## silver aluminum disulfide (Pna2_1, #33)
HSE06 results
high-frequency dielectric constant: 4.99
real part of the refractive index: 2.23
birefringence: 0.048
optical reflectivity at photon energies below E_g: 0.145
electronic dipole polarizability: 11.6 Å³ per formula unit
expt.: AgAlS2 (chalcopyrite, I-42d): refractive index 2.3

## Sr2NiCuN (P4/mmm)
r2SCAN results
net magnetic moment μ: 0.07 Bohr magnetons per atom

## La2Zn3Ga5 (P-4m2, #115)
r2SCAN results
shear modulus of elasticity: 41.7 GPa
Young's modulus (Y): 106 GPa
Poisson ratio: 0.27
crystal density: 6.93 g cm⁻³
bulk modulus under hydrostatic loading: 76.9 GPa
A_U: 0.32

## La3CuSiS7 (P6_3, #173), P_Si center, optimal growth conditions for forming the defect
r2SCAN with HSE06 band edges results
defect formation energy at the valence band maximum (q = +1): -1.53 eV
defect formation energy at the valence band maximum (q = -1): 2.58 eV

## silicon dioxide (I-42d, #122), uniaxially strained by +3% along [110]
SCAN+rVV10 results
cell volume per atom: 15.1 Å3/atom
expt.: unstrained SiO2 (P3221): volume 12.56 Å³/atom (diffraction)

## BaAu2(SO4)4 (C2/m), holes
r2SCAN + SOC results
remark: The holes are so heavy that they may hop rather than move in bands, which the calculation assumes
300 K Seebeck coefficient when doped to 1e+18 carriers per cubic centimeter: 772 uV/K
300 K Seebeck coefficient when doped to 1e+19 carriers per cubic centimeter: 573 uV/K
300 K Seebeck coefficient when doped to 1e+20 carriers per cubic centimeter: 375 uV/K
300 K Seebeck coefficient when doped to 1e+21 carriers per cubic centimeter: 171 uV/K

## TlMnBr4 (P-1, #2)
r2SCAN+U+rVV10 results
monolayer thickness t (top to bottom atomic plane): 3.10 Å
basal spacing of the crystal: 5.64 Å
closest interlayer contact distance: 3.42 Å

## CaCo2CP (Cmcm, #63)
r2SCAN results
calcium electric field gradient (V_zz): 1.80 ×10²¹ V/m²
η of the EFG at Ca: 0.82
absolute value of eQV_zz/h at the calcium nucleus: 1.78 MHz
maximum calcium nuclear quadrupole resonance (NQR) frequency: 0.354 MHz
cobalt electric field gradient (V_zz): 4.25 ×10²¹ V/m²
η of the EFG at Co: 0.20